According to r2SCAN meta-GGA, Ag5PaS5 (C2/m) has a band centre from the valence band top (filled shells, S 3p) of -3.32 eV.
According to r²SCAN+rVV10 shifted to the HSE06 gap, alpha-CsCl (Pm-3m) has a refractive index at long wavelengths of 1.69, an electronic permittivity of 2.84, a refractive index at 589 nm of 1.71, a Abbe number of 51, an onset of direct absorption at 1 per μm of 6.68 eV and a calculated onset above band gap of 0.03 eV. In experiments on it, the refractive index is 1.6418 (at 589 nm) and the electronic permittivity is 2.63 (290 K).
According to r2SCAN meta-GGA, B3 BeS has a bulk modulus of 97 GPa. Experiment gives BeS (F-43m) a bulk modulus of 105 GPa.
According to r2SCAN meta-GGA, monoclinic Li2CrVS4 (C2/m) has a hole mass (along b) of 1.1 m_e, a hole mass (at 26° from the normal to the bc plane) of 3.1 m_e and a hole mass (at 19° from [10−1]) of 24 m_e.
According to r²SCAN+U, trigonal ZnCoSnF6 (P312) has an electrons per atom (filled shells, Sn 5p) of 0.6, a band centre from the valence band top (filled shells, Sn 5p) of -4.96 eV, an electrons per atom (filled shells, F 2p) of 5.7 and a band centre from the valence band top (filled shells, F 2p) of -4.45 eV.
At the r2SCAN meta-GGA level, tetragonal Cu2CdSiSe4 (I-42m) shows a refractive indices for light polarised (across c) of 2.903 and a refractive indices for light polarised (along c) of 2.940.
According to r2SCAN meta-GGA, orthorhombic MnFeAl2 (Pmmm) has an elastic constant (C11) of 235 GPa, an elastic constant (C12) of 86.9 GPa, an elastic constant (C13) of 49.2 GPa, an elastic constant (C22) of 146 GPa, an elastic constant (C23) of 90.7 GPa and an elastic constant (C33) of 214 GPa.
According to r²SCAN and r²SCAN+rVV10, C10H26O6P2Sn (P-1) has a static dielectric constant of 3.6.
According to r2SCAN meta-GGA, rhombohedral Sc2MgHfRh4 (R-3m) has a mean Bader charge (Sc) of 1.58 e, a mean Bader charge (Mg) of 1.57 e, a mean Bader charge (Hf) of 1.64 e and a mean Bader charge (Rh) of -1.59 e.
According to r2SCAN meta-GGA, tetragonal HfNbRu2 (P4/mmm) has a states at Fermi level with spin-orbit coupling of 0.79 per eV per atom and a cohesive energy with spin-orbit coupling of 6.68 eV/atom.
According to r2SCAN meta-GGA, tetragonal InGaS2 (I4/mcm) has a mean Bader charge (In) of 0.69 e, a mean Bader charge (Ga) of 1.30 e and a mean Bader charge (S) of -1.00 e.
According to r²SCAN+rVV10, a random mixed crystal of (SbxBi1−x)2Se3 (x = 0.375) (Pnma) has a volume of 28.2 Å³ per atom.
According to r²SCAN+rVV10, monoclinic Y5As4Te (C2/m) has an interband ε2 (0.5 eV) of 2.3, an interband ε2 (0.75 eV) of 0.71, an interband ε2 (1 eV) of 0.32, an interband ε2 (1.25 eV) of 0.32, an interband ε2 (1.5 eV) of 1.0 and an interband ε2 (2 eV) of 6.0.
According to r²SCAN+U, monoclinic FeV(PO4)2 (P21/m) has a formation energy of -2.36 eV per atom.
At the r²SCAN+rVV10 level, CsLiZnTe2 (I-4m2) shows a nearest neighbours (Li–Te) of 2.72 Å, a nearest neighbours (Zn–Te) of 2.72 Å and a nearest neighbours (Cs–Te) of 3.90 Å.
At the r2SCAN meta-GGA level, orthorhombic Co5Rh (Cmmm) shows a resistivity times mean free path along worst axis of 7.05 ×10⁻¹⁶ Ω m² and a spin polarisation of current of 29 %.
According to r2SCAN meta-GGA, monoclinic InScGaY2N5 (Cm) has a lowest optical phonon at the zone centre (negative if imaginary) of 78.89 cm⁻¹, a mean electronic relative permittivity of 6.237 and a long-wavelength refractive index (mean over directions) of 2.498.
At the r2SCAN meta-GGA level, monoclinic La3Mg7Pt4 (C2/m) shows an electrons per atom (filled shells, La 5d) of 2.5, a band centre from the Fermi level (filled shells, La 5d) of -2.39 eV, an electrons per atom (filled shells, La 4f) of 0.2, a band centre from the Fermi level (filled shells, La 4f) of -1.99 eV, an electrons per atom (filled shells, Pt 5d) of 9.3 and a band centre from the Fermi level (filled shells, Pt 5d) of -3.43 eV.
At the r²SCAN+rVV10 level, orthorhombic K2NaInSb2 (Cmce) shows an elastic constant (C11) of 45.1 GPa, an elastic constant (C12) of 13.8 GPa, an elastic constant (C13) of 11.7 GPa, an elastic constant (C22) of 37.3 GPa, an elastic constant (C23) of 14.2 GPa and an elastic constant (C33) of 44.1 GPa.
At the r2SCAN meta-GGA level, orthorhombic Y2CoCu (Amm2) shows an interband ε2 (0.5 eV) of 48, an interband ε2 (0.75 eV) of 46, an interband ε2 (1 eV) of 34, an interband ε2 (1.25 eV) of 29, an interband ε2 (1.5 eV) of 22 and an interband ε2 (2 eV) of 18.
According to r2SCAN meta-GGA, YGe3 (Cmcm) (+1% uniaxial strain along [010]) has a lowest optical phonon at the zone centre (negative if imaginary) of 60.01 cm⁻¹.
According to PET-MAD-S 1.6 (machine-learned potential), triclinic La4Pd3Rh (P-1) (P1 ordering, 25% unlike pairs) has a volume of 24.6 Å³ per atom.
According to DFT (PBEsol), S on the O site in tetragonal Sr5Bi2O2 (P4/mmm) (substitution level 1/8) has a substitution energy of 1.85 eV.
According to r²SCAN+U, triclinic BaFe(BO3)2 (P-1) has a mean Bader charge (Ba) of 1.69 e, a mean Bader charge (Fe) of 2.06 e, a mean Bader charge (B) of 2.41 e and a mean Bader charge (O) of -1.43 e.
According to r2SCAN meta-GGA, monoclinic Ba3ZnSi2 (P21/c) has a hole Frohlich coupling of 1.56, a hole polaron binding of 31 meV, a hole polaron mass of 2.2 m_e and a mean longitudinal polar phonon of 19 meV.
At the r²SCAN+rVV10 level, monoclinic Ca3MgN2 (C2/m) shows a unscreened plasma energy of free electrons of 2.46 eV, a least unscreened plasma energy over polarisations of 0.94 eV, a lowest plasmon of 1.42 eV, a width of clear window above plasmon of 0.39 eV, a sunlight absorbed by an opaque piece of 67 % and a daylight through a 10 nm film of 61 %.
At the r2SCAN meta-GGA level, As_Si substitutional impurity at the MoSi2(110)∥Si(111) interface (1.95×10¹⁴ atoms/cm²) (remark: the contact is strongly strained; an idealized interface; this method failed its lab check) shows an energy relative to the main interface site (in place of Si, in the interior of Si) of 0.57 eV, an energy relative to the main interface site (in place of Si, in the sixth atomic layer of Si) of 0.55 eV, an energy relative to the main interface site (in place of Si, in the third atomic layer of Si) of 0.47 eV, an energy relative to the main interface site (in place of Si, in the first atomic layer of Si) of 0.14 eV, an energy relative to the main interface site (in place of Si, in the first atomic layer of MoSi2) of 0.00 eV and an energy relative to the main interface site (in place of Si, in the interior of MoSi2) of 1.21 eV.
According to DFT (PBEsol), MnCo3 (P4/mmm) has a net magnetic moment of 2.03 μB per atom. Experimentally, Co0.75Mn0.25 (alloy, Fm-3m) has a saturation moment per atom of 0.5 μB (magnetisation).
At the r²SCAN+rVV10 level, monoclinic Sn4SeS5 (C2/m) shows a states at Fermi level with spin-orbit coupling of 0.27 per eV per atom.
At the HSE06+D3(BJ) level, 1T-VS2 (ε_[11-20] = +1.2%, uniaxial) shows a lowest optical phonon at the zone centre (negative if imaginary) of 199.9 cm⁻¹.
According to r²SCAN+rVV10, amorphous As23Te41Se36 (remark: a learned potential made the glass; this method failed its lab check; its conductivities tend to be low) has a Allen-Feldman thermal conductivity (600 K) of 0.135 W/(m K).
At the DFT (PBEsol) level, triclinic Cd2MgZn3S6 (P1) shows a formation energy of -0.86 eV per atom.